{"compound": "BaTl2Pb4", "space_group": "C2/m, #12", "method": "r2SCAN", "volume per atom [Å^3/atom]": 33.6}
{"compound": "Al5Bi2AsSe3", "space_group": "Pmm2, #25", "method": "MS1", "volume per atom [Å^3/atom]": 28.6}
{"compound": "TiVIr6", "space_group": "P4/mmm, #123", "method": "r2SCAN", "volume per atom [Å^3/atom]": 14.1}
{"compound": "Mn4Si3", "space_group": "P21/c", "method": "r2SCAN", "volume per atom [Å^3/atom]": 12.3}
{"compound": "wurtzite MgSe", "space_group": "P63mc", "method": "r2SCAN", "volume per atom [Å^3/atom]": 26.3}
{"compound": "HgBe7S6Se2", "space_group": "P3m1, #156", "method": "r2SCAN", "volume per atom [Å^3/atom]": 16.4}
{"compound": "CaAgRhF6", "space_group": "P42nm", "method": "r2SCAN", "volume per atom [Å^3/atom]": 14.9}
{"compound": "K2S2O7 (potassium disulfate)", "space_group": "C2/c, #15", "measured": "volume 14.95 Å³/atom (diffraction)", "method": "r2SCAN", "volume per atom [Å^3/atom]": 14.9}
{"compound": "RbSnInBr4Cl2", "space_group": "C2", "system": "-1.6% biaxial strain in the (001) plane", "method": "r2SCAN", "volume per atom [Å^3/atom]": 37.0}
{"compound": "Mo2Tc5Ge2", "space_group": "P3m1, #156", "method": "r2SCAN", "volume per atom [Å^3/atom]": 14.4}
{"compound": "TlAlPAs", "space_group": "Pmm2, #25", "method": "PBEsol", "volume per atom [Å^3/atom]": 24.9}
{"compound": "Sc0.25La0.75VO4", "space_group": "I41/amd, #141", "system": "disordered solid solution", "method": "r2SCAN", "volume per atom [Å^3/atom]": 14.3}